Computed values

Ba3Ti3O6(BO3)2 in P-62m, hexagonal | HSE06 | calculated E_gap: 3.8 eV
Fe2CoSi in F-43m, cubic, on the lattice of Fe2CoGe | LDA | magnetization M: 1.3 μ_B/atom; vs experimental value: unstrained Fe2CoSi (F-43m): saturation moment per atom 1.3 μB (polycrystal, 1.8 K, SQUID magnetometry)
Ta4GeC2As in P-6m2, hexagonal | r²SCAN | interband imaginary permittivity ε″ at 3 eV: 16 | interband imaginary permittivity ε″ at 5 eV: 11
LaAsP4 in P21/m, monoclinic | r2SCAN + SOC (remark: The undoped crystal's own electrons and holes change the coefficient by 10 μV/K or more up to 10¹⁸ per cm³ at 300 K, up to 10¹⁹ at 600 K and up to 10²⁰ at 900 K, and the second set's often at heavier doping and lower temperature too. Those values, of which some even have their sign reversed, hang on the gap, and on giving electrons and holes the same relaxation time. r2SCAN usually makes a gap too narrow. HSE06 gives these bands a gap of 0.63 eV) | intrinsic S at T = 600 K along the principal axis with the smallest σ: -189 uV/K | intrinsic S at T = 900 K along the principal axis with the smallest σ: -158 uV/K
Rb3Sc(OH)6 in R-3c, rhombohedral, electrons in the conduction band | HSE06 + SOC | Seebeck coefficient (1e+18 cm⁻³ doping, 900 K): -551 uV/K | Seebeck coefficient (1e+19 cm⁻³ doping, 900 K): -354 uV/K | Seebeck coefficient (1e+20 cm⁻³ doping, 900 K): -170 uV/K
Mn2RhN in P-6m2, hexagonal | r2SCAN+rVV10 (remark: doubtful: a missing or small moment may come from starting with too little spin, or none) | DOS near E_F (about ±0.2 eV): 1.127 states/eV per atom | average Fermi velocity: 2.748 10⁵ m/s
SrCo2Sb2 in I4/mmm | r²SCAN | bare intraband plasma frequency ħω_p: 3.92 eV | lowest bare plasma energy over all polarisations: 3.75 eV | lowest bulk plasmon energy: 15.22 eV | fraction of incident sunlight absorbed by an opaque specimen: 52 % | visible light transmission (VLT) through a 10 nm film: 38 % | spectral width of the indefinite-permittivity range: 0.00 eV
Fe6Co3Ni in Amm2 | r²SCAN | bulk modulus: 194 GPa